Calculated properties

Within r2SCAN+U, Mg14O16VZn [P4/mmm] is found to have an electrons per atom (filled shells, Zn 3d) of 9.9, a band centre from the valence band top (filled shells, Zn 3d) of -7.02 eV, an electrons per atom (filled shells, V 3d) of 3.6, a band centre from the valence band top (filled shells, V 3d) of -1.10 eV, an electrons per atom (filled shells, O 2p) of 5.5 and a band centre from the valence band top (filled shells, O 2p) of -4.95 eV. Within r2SCAN+rVV10, I2O5 [P21/c] (absolute temperature 300 K) is found to have a frequency below which heat is carried in 100 nm grains (50%) of 50 cm-1 and a frequency below which heat is carried in 100 nm grains (90%) of 315 cm-1. Within DFT (r2SCAN), HgP2 [P21/c] is found to have an elastic constant (C46) of 5.7 GPa. Within DFT (r2SCAN), O13Pb4Pt2Sb2 [Imm2] is found to have a volume of 14 Å³/atom. Ga2Ru [P4/mmm] was studied in r2SCAN+D3(BJ), where its formation energy equals -0.3 eV/atom. As measured, Ga2Ru (Fddd) has a formation enthalpy of -123 kJ/mol (powder, high-temperature direct synthesis calorimetry). Within hybrid DFT (HSE06), a Cl atom occupying an O lattice site (Cl_O) in GeI6K2O18 [R-3] (18f lattice site located at 0.05, 0.57, 0.36) (remark: further charges may be stable) is found to have a transition level above valence band (+1/-1) of 2.86 eV and a transition level below conduction band (+1/-1) of 1.67 eV. YbRhSn [P-62m] was studied in DFT (r2SCAN), where its electrons per atom (filled shells, Sn 5s) equals 1.2, its band centre from the Fermi level (filled shells, Sn 5s) equals -7.79 eV, its electrons per atom (filled shells, Sn 5p) equals 2.5 and its band centre from the Fermi level (filled shells, Sn 5p) equals -2.97 eV. C2Cs2O6Pd [C2/m] was studied in DFT (r2SCAN), where its energy above hull equals 4 meV/atom, its cohesive energy equals 4.97 eV/atom and its density equals 4.19 g/cm³. O8SeTe3(100) [P-1] (top layer O, then O and Te) was studied in r2SCAN+rVV10, where its outer atoms move out from slab middle (O) equals -0.03 Å. Within r2SCAN+rVV10, C11H9BrN2O2 [P-1] is found to have a mean Bader basin volume (C) of 9.5 Å³, a mean Bader basin volume (H) of 5.3 Å³, a mean Bader basin volume (O) of 16.0 Å³, a mean Bader basin volume (N) of 16.3 Å³ and a mean Bader basin volume (Br) of 36.5 Å³. MgSeO3·2H2O [P21/c] was studied in DFT (r2SCAN) (remark: without LO-TO splitting), where its highest zone-center phonon frequency equals 3608 cm-1. Ca8InSn2 [C2/m] was studied in DFT (r2SCAN), where its electrons per atom (filled shells, Sn 5p) equals 4.4 and its band centre from the Fermi level (filled shells, Sn 5p) equals -2.09 eV. Within r2SCAN+rVV10, BiBr6LiPb [P-31c] is found to have a quadrupole coupling size (Br) of 166 MHz and a highest NQR line (Br) of 90.4 MHz. Within DFT (r2SCAN), B8Ga2Y5 [P4/mbm] is found to have a reflectance (450 nm) of 44 %, a reflectance (550 nm) of 47 %, a reflectance (633 nm) of 48 % and a reflectance (650 nm) of 48 %. B2BaO6Zr [R-3c] was studied in DFT (r2SCAN), where its shear modulus equals 35.9 GPa, its Young's modulus equals 95.8 GPa, its Poisson ratio equals 0.34, its density equals 4.37 g/cm³, its hydrostatic bulk modulus equals 85.8 GPa and its universal anisotropy index equals 3.5. Within r2SCAN+U and HSE06, Ba2InMoO6 [I4/mmm] is found to have a highest polar longitudinal frequency of 766 cm-1. Cu3Ga8Lu3 [Immm] was studied in DFT (r2SCAN), where its electrons per atom (filled shells, Ga 4s) equals 1.0, its band centre from the Fermi level (filled shells, Ga 4s) equals -7.43 eV, its electrons per atom (filled shells, Ga 4p) equals 2.3 and its band centre from the Fermi level (filled shells, Ga 4p) equals -3.98 eV. CsF5Te [Pnma] was studied in DFT (r2SCAN), where its elastic constant (C44) equals 7.5 GPa, its elastic constant (C55) equals 5.7 GPa and its elastic constant (C66) equals 11.1 GPa. CdSb-type SbZn was studied in r2SCAN+rVV10, where its electron density of states mass equals 0.11 m_e, its effective density of conduction states at 300 K equals 8.7e+17 per cm³, its distance to the next conduction band equals 0.63 eV, its hole mass equals 0.24 m_e, its hole density of states mass equals 0.45 m_e and its effective density of valence states at 300 K equals 7.5e+18 per cm³. In the lab, it shows a hole mass of 0.53 m_e (orthorhombic). A (010)-oriented slab of Ga2Nb3Ti (around 13 Å in thickness, indices relative to the ordered structure's axes, outermost Ga exchanged for In) was studied in DFT (r2SCAN), where its calculated band gap equals 0.0 eV. Within r2SCAN+rVV10, La3Rb4S8Y [R-3m] (absolute temperature 600 K) is found to have a lattice thermal conductivity (a) of 1.5 W/(m K), a lattice thermal conductivity (b) of 1.5 W/(m K) and a lattice thermal conductivity (c) of 1.2 W/(m K). Within DFT (r2SCAN), Au4Ba3Sr4 [Immm] is found to have an energy above hull of 55 meV/atom, a cohesive energy of 3.02 eV/atom, a density of 6.39 g/cm³ and a formation energy with spin-orbit coupling of -0.574 eV/atom. CaLa5S6 [C2/m] was studied in r2SCAN+rVV10, where its resistivity times mean free path along worst axis equals 20.3 ×10⁻¹⁶ Ω m². Cd3Mg2SSeTe4Zn [Cm] was studied in MACE-MPA-0 (machine-learned potential), where its formation energy equals -0.7 eV/atom. Within DFT (r2SCAN), N2TeThZr [P21/m] is found to have a formation energy of -1.9 eV/atom. Within DFT (r2SCAN), an electron trapped by its own lattice distortion in ordered MgSn0.5Ge0.5P2 [I-4] (remark: no self-trapped carrier was found) is found to have a trapping energy of 0.00 eV. Within DFT (r2SCAN), As2CuO2Y2Zn [P-4m2] (absolute temperature 300 K) is found to have a cubic forces at classical thermal displacements percent of harmonic of 18, a four phonon percent of heat carrying phonons scattering of 10 and a tunnelling percent of conductivity of 3. Within DFT (r2SCAN), CsN9Sr [C2/c] is found to have a rms displacement at 298 K (N, a) of 0.155 Å, a rms displacement at 298 K (N, b) of 0.132 Å and a rms displacement at 298 K (N, c) of 0.147 Å. Within hybrid DFT (HSE06), Mo2PtTi [F-43m] (remark: doubtful: it includes the strain energy of another functional's geometry) is found to have a formation energy of -0.2 eV/atom. La2CoGe3 [Fmmm] was studied in DFT (r2SCAN), where its mean Bader charge (La) equals 1.51 e, its mean Bader charge (Co) equals -0.47 e and its mean Bader charge (Ge) equals -0.85 e. AgNCO [Cmcm] was studied in evGW0@r2SCAN, where its calculated band gap equals 3.9 eV. As measured, AgNCO (Cmcm) has an optical gap of 4.0 eV (optical). Within r2SCAN+rVV10, amorphous Si29B27Al25Ge19 oxide (remark: a learned potential made the glass) is found to have a mean Born charge (Al) of 2.74 e, a mean Born charge (B) of 2.19 e, a mean Born charge (Ge) of 3.26 e, a mean Born charge (O) of -1.64 e and a mean Born charge (Si) of 3.27 e.